Calculated properties

FeAuO4 (I41md), at T = 300 K / r2SCAN+U / Λ_median of heat-carrying phonons: 59 nm / median speed of heat-carrying phonons: 3.2 km s⁻¹ / median lifetime of heat-carrying phonons: 15 ps
WTe2 (P-6m2) / r2SCAN+rVV10 / formation energy from the elements: -0.07 eV atom⁻¹; vs experimental value: WTe2 (Pmn21): formation enthalpy = -38 kJ/mol, or -0.131 eV/atom (single crystal, 298.15 K, fluorine combustion calorimetry)
MoPt2 (Immm), -0.5% uniaxial strain along [100] / DFT (r2SCAN) / cell volume per atom: 15.1 Å^3/atom; vs experimental value: unstrained MoPt2 (Immm): volume = 15.06 Å³/atom (diffraction)
CaNiCu11 (C2/m) / DFT (r2SCAN) / unscreened free-electron (Drude) plasma energy: 5.54 eV / lowest bare plasma energy over all polarisations: 5.32 eV / first (lowest) plasmon energy: 8.12 eV / Q_LSP (−ε′/ε″) at 633 nm: 0.74 / opaque-surface solar absorptance α_sol: 28 % / T_lum (film thickness 10 nm): 30 %
TmRhAl (Pnma) / DFT (r2SCAN) / mean Bader atomic volume of thulium: 15.3 Å³ / mean Bader atomic volume of rhodium: 29.6 Å³ / mean Bader atomic volume of aluminum: 10.2 Å³
Fm-3m TaC(100) grown on Cmcm TiSi2(010) / r2SCAN+rVV10 / separation work: 2.59 J/m^2 / shortest interfacial contact distance: 1.94 angstrom / contact potential difference V_CPD: -0.20 eV
Cs2MnAuCl6 (I4/mmm) / r2SCAN+U+rVV10 / formation energy from the elements: -1.57 eV atom⁻¹
TaPd3 (Pmmn), (100) surface, 4.5 Å film / PBEsol+DMFT / largest long-lived d-shell local moment in the paramagnetic state: 0.011 μ_B / highest instantaneous on-site magnetic moment of the d electrons: 0.774 μ_B / quasiparticle mass enhancement: 1.016
BaSr2CaSb2O (I4mm) / DFT (r2SCAN) / n_o: 2.768 / refractive index for polarisation parallel to the c-axis: 2.691
CoPd4Au (Pmmm) / DFT (r2SCAN) / formation energy from the elements: -0.02 eV atom⁻¹
MnNiPdGa (F-43m) / DFT (r2SCAN) / unscreened free-electron (Drude) plasma energy: 6.83 eV / first (lowest) plasmon energy: 14.26 eV / Q_LSP (−ε′/ε″) at 633 nm: 0.18 / opaque-surface solar absorptance α_sol: 38 % / T_lum (film thickness 10 nm): 35 % / avg. Im ε_inter for λ from 800 to 2500 nm: 9.2
Ni-doped TiC(111)/4H-SiC(0001) interface (Ni on Ti site), 3.05×10¹⁴ atoms/cm² / hybrid DFT (HSE06) (remark: a lone dopant may differ; an idealized interface; the same calculation in r2SCAN failed its lab check on Si and Ge) / energy on the Ti site in the first atomic layer of TiC relative to the main interface site: 0.00 eV / relative energy (Ti site in bulk-like TiC vs. main interface site): 2.09 eV
Ba2TiSnO6 (Fm-3m), Ti-on-Sn antisite defect (TiSn), at the chemical potential limit most favorable to the defect / r2SCAN with HSE06 band edges (remark: further charges may be stable) / formation energy in the 0 charge state with the Fermi level at the valence band maximum: 0.19 eV / formation energy in the -1 charge state with the Fermi level at the valence band maximum: 3.90 eV / formation energy in the -2 charge state with the Fermi level at the valence band maximum: 7.81 eV
TaW2Sn (Ama2) / SCAN / electronic DOS in a window of about ±0.2 eV centered on the Fermi energy: 0.438 states/eV per atom
C2H4K2N8O2 (P21/c) / r2SCAN+rVV10 / C44: 9.4 GPa / C55: 6.5 GPa / C66: 22.8 GPa / C15: 1.5 GPa / C25: 3.1 GPa / C35: 5.2 GPa
Ba2GeSe2S2 (P21/m) / hybrid DFT (HSE06) / theoretical energy band gap: 2.64 eV